Computed values

r²SCAN gives V4ZnCu3O14 (P1) a V–O nearest-neighbor distance of 1.65 Å, a Cu–O nearest-neighbor distance of 1.89 Å and a Zn–O nearest-neighbor distance of 1.98 Å.
r²SCAN predicts that TcBa2F8 (C2/m) has an E_hull of 44 meV atom⁻¹, a cohesive energy Ec of 5.02 eV atom⁻¹ and a ρ of 4.37 g/cm3.
HSE predicts that Rb2As3 (Fmmm) has a theoretical lowest direct bandgap of 0.94 eV and a theoretical band gap including spin-orbit coupling of 0.93 eV.
r²SCAN gives TiLi8O6 (P63cm) a shear modulus of 53 GPa and an elastic modulus (E) of 129 GPa.
HSE gives Sn_i migration in ZrSiO4 (I41/amd) (zircon-type, 4+ charge state) (remark: In r2SCAN a form with the displaced host atom further from the guest, or the host further rearranged, lies up to 0.6 eV below the lowest compact form) an energy barrier for migration along [0 0 1] of 0.66 eV.
r²SCAN gives AuLaAs (Cm) a ΔHf of -1.11 eV atom⁻¹.
r2SCAN+rVV10 predicts that a Ta3B2(110)/cubic TaN(100) junction has an interface separation energy of 4.08 J/m^2, a shortest distance across the interface of 2.18 Å and a ΔΦ (Ta3B2 relative to TaN) of 1.88 eV.
r²SCAN predicts that AuAg2Mg3Sc2 (P-4m2) has a bandwidth of hyperbolic dispersion of 0.00 eV and a mean imaginary part of the interband dielectric function from 800 to 2500 nm of 36.
r²SCAN predicts that La2SiO7C (P-1) has an electron effective mass along a direction 7° from [001] of 12 m_0, an effective mass of conduction electrons along a direction inclined 7° to the reciprocal lattice vector a* of 22 m_0 and an electron effective mass me* along the b direction of 30 m_0.
PET-OMat-S (machine-learned potential) predicts that Ni3Ge (I4/mmm) has a V/N of 11.4 Å^3/atom.
r2SCAN+rVV10 predicts that amorphous 55Nb2O5-45Ga2O3 (mol%) (remark: a learned potential made the glass) has an ion-clamped dielectric constant of 3.82 and a total static dielectric constant of 14.0.
r2SCAN with HSE06's shift gives amorphous In12Te88 (remark: a learned potential made the glass) an index of refraction at 1550 nm of 4.798.
r2SCAN+U shifted to the HSE06 gap gives FeMgBi2O6 (R3) a long-wavelength refractive index of 2.63, a high-frequency dielectric constant of 6.92, an index of refraction at 589 nm of 2.53, an optical anisotropy Δn in the long-wavelength limit of 0.243, a birefringence at 589 nm of 0.360 and an optical absorption edge at 1 μm⁻¹ (direct transitions only) of 1.21 eV.
PET-MAD-S 1.6 (machine-learned potential) gives AlRbF4 (P4/mmm) a V/N of 14.0 Å^3/atom. Experiment gives AlRbF4 (P4/mmm) a volume of 14.07 Å³/atom (diffraction).
r²SCAN gives Sc3RuPt2Ga3 (P-62m) a resistivity × MFP, worst axis of 26.9 ×10⁻¹⁶ Ω m².
r2SCAN+rVV10 gives GaBa6I5 (C2/m) a Fermi-level density of states of 0.42 per eV per atom.
r2SCAN+rVV10 gives Ba2HoPaSb4 (P2/m) (remark: 4f levels left out) an E_hull of 8 meV atom⁻¹, a ρ of 6.79 g/cm3 and a ΔEf with SOC of -1.138 eV atom⁻¹.
HSE predicts that OsSrCs2O6 (Fm-3m) has a theoretical Eg of 2.28 eV.
r²SCAN gives C on O's site next to Li on Ga's site in beta-Ga2O3 (C2/m) (remark: C_O–Li_Ga(-2) has rearranged away from the named sites) a binding energy of the complex for (C_O-Li_Ga)^{2-} formed from C_O^{0} + Li_Ga^{2-} (positive means attraction) of -0.35 eV.
vdW-DF3-opt2 predicts that Au10InSn (C2/m) has a V/N of 18.3 Å^3/atom.
r2SCAN+U and HSE06 predicts that SnMnTeO6 (P321) (remark: signs depend on the cell's orientation) has an e11 coefficient of 0.07 C/m2 and an e14 coefficient of -0.10 C/m2.
r²SCAN gives the 193Ir Mössbauer spectrum of CoIrAl2 (P4/mmm) an Ir isomer shift relative to Ir metal of 0.10 mm/s.
HSE gives ZnMgO2 (Pmc21) a magnetization M of 0.00 Bohr magnetons per atom.
HSE gives pyrochlore Zr2Tb2O7 (remark: 4f levels left out) a theoretical lowest direct bandgap of 4.48 eV.
GGA-PBEsol gives beta-WB ([001] axis strained uniaxially by +0.5%) a V/N of 10.3 Å^3/atom. As measured, unstrained WB (I41/amd) has a volume of 10.27 Å³/atom (diffraction).
r2SCAN+rVV10 with HSE06 band edges predicts that Pt_i in SnPt2S6 (C2/m) (in the growth regime where the defect forms most readily) has a formation energy in the +1 charge state with the Fermi level at the valence band maximum of 0.96 eV, a formation energy in the 0 charge state with the Fermi level at the valence band maximum of 1.92 eV and a formation energy in the -1 charge state with the Fermi level at the valence band maximum of 3.95 eV.
GGA-PBEsol gives V2BaO6 (C2/m) a V/N of 17.9 Å^3/atom.
r2SCAN+rVV10 predicts that PaCs3S8 (I-42m) has an E_hull of 0.0 meV atom⁻¹, a cohesive energy Ec of 4.06 eV atom⁻¹, a ρ of 3.87 g/cm3 and a ΔEf with SOC of -1.243 eV atom⁻¹.
DFT-LDA gives Zr2CoPtCu2In2 (P-4m2) (on the lattice of Zr2CoPtCu2Al2) a DOS within ~0.2 eV of EF of 0.651 states/eV per atom.
r²SCAN gives In5AuCa6 (Cmmm) an ε2 at 3 eV excluding the intraband (Drude) term of 8.0 and an ε2 at 5 eV excluding the intraband (Drude) term of 4.2.
r2SCAN+rVV10 and r2SCAN predicts that TaAu3Te4 (P-43m) has a strongest infrared line wavenumber of 190 cm^-1, an intensity of the strongest IR band of 76.8 km/mol, a total integrated IR intensity of 122 km/mol and a wavenumber of the highest-lying longitudinal polar phonon of 191 cm^-1.
r2SCAN+U predicts that Fe8MnZn3O16 (P-4m2) (T = 600 K) has a cutoff frequency for 50% of the phonon heat transport of 64 cm^-1 and a cutoff frequency for 90% of the phonon heat transport of 126 cm^-1.